Simulation summary

hcp Li / GGA-PBE / average volume per atom 20 Å³ per atom [experiment: volume = 21.34 Å³/atom (78 K, diffraction)]
SrLu₂Al₂O₇ (Cmcm) / r2SCANh / average volume per atom 11 Å³ per atom
PbPd(CN)4 (P2/c) / r2SCAN+rVV10 / average volume per atom 18 Å³ per atom
CsCl-type MgPd (Pm-3m), -1% biaxial strain in the (001) plane / RPBE / average volume per atom 17 Å³ per atom [experiment: unstrained MgPd (Pm-3m): volume = 15.19 Å³/atom (diffraction)]
L12 Fe₃Pt / GGA-PBE / average volume per atom 13 Å³ per atom [experiment: volume = 14.49 Å³/atom (diffraction)]
C (Fd-3m), at 4 GPa / PET-OMAD-S (machine-learned potential) / average volume per atom 6 Å³ per atom [experiment: C (Fd-3m) at ambient pressure: volume = 5.67 Å³/atom (323 K, diffraction)]
BaSiO3 (Cmc21) / r²SCAN / average volume per atom 16 Å³ per atom
CsLi₄Cl₅ (Cmc2₁) / r2SCAN+rVV10 / average volume per atom 23 Å³ per atom
Cs2BaTe2 (C2/c) / r²SCAN / average volume per atom 61 Å³ per atom
Eu₄Pd₇Ge₆ (Im3̄m) / r²SCAN / average volume per atom 19 Å³ per atom
NbTc (P4/nmm) / r²SCAN / average volume per atom 16 Å³ per atom
beta-Li₃N (P6₃/mmc), -1.5% uniaxial strain along [1-100] / PET-MAD-S 1.6+D3(BJ) (machine-learned potential) / average volume per atom 8 Å³ per atom [experiment: unstrained Li3N (P6/mmm): volume = 11.36 Å³/atom (diffraction)]
Pt₂Si₃ (P6₃/mmc) / r²SCAN / average volume per atom 16 Å³ per atom
GdMgTl2 (P4/mmm) / r²SCAN / average volume per atom 25 Å³ per atom
Al₂PSb (P3m1) / GGA-PBE / average volume per atom 25 Å³ per atom
CoMnMoO6 (P-421m) / r2SCAN+rVV10 / average volume per atom 10 Å³ per atom
Li5O2(OH) (Cm) / r²SCAN / average volume per atom 8 Å³ per atom
2H-CuInO₂ (P6₃/mmc) / DFT-LDA / average volume per atom 13 Å³ per atom [experiment: CuInO2 (R-3m): volume = 13.60 Å³/atom (diffraction)]
ZnGeN₂ (R3̄m), +1.2% biaxial strain in the (0001) plane / RPBE / average volume per atom 10 Å³ per atom [experiment: unstrained ZnGeN2 (Pna21): volume = 11.40 Å³/atom (diffraction)]
LiLaAl₄Ge₂ (R3̄m) / GGA-PBEsol / average volume per atom 20 Å³ per atom
Ti2VRh3As3 (I-4m2) / r²SCAN / average volume per atom 17 Å³ per atom
orthorhombic SrSnO₃ (Pnma) / r²SCAN / average volume per atom 13 Å³ per atom [experiment: volume = 13.13 Å³/atom (diffraction)]
LiInSe₂ (R3̄m) / r2SCAN+rVV10 / average volume per atom 21 Å³ per atom
Rb₂TlAuS₂ (C2) / r2SCAN+rVV10 / average volume per atom 33 Å³ per atom
TaW₂N₃ (P6̄m2) / PET-MAD-S 1.6 (machine-learned potential) / average volume per atom 10 Å³ per atom
KLaHg₂Se₄ (P3̄m1) / r2SCAN+rVV10 / average volume per atom 30 Å³ per atom
Li₅(O₂)F₃ (P6̄m2) / r²SCAN / average volume per atom 8 Å³ per atom
Rb2CdTiO4 (I-4) / r²SCAN / average volume per atom 19 Å³ per atom
Be₂AuInTe₄ (I4̄) / r²SCAN / average volume per atom 27 Å³ per atom
wurtzite CdTe / PET-OMat-S (machine-learned potential) / average volume per atom 36 Å³ per atom [experiment: CdTe (F-43m): volume = 34.01 Å³/atom (diffraction)]
AgBiI4 (P2/m) / HSE / average volume per atom 43 Å³ per atom
NaIr(HF2)2F2 (C2/m) / r²SCAN / average volume per atom 12 Å³ per atom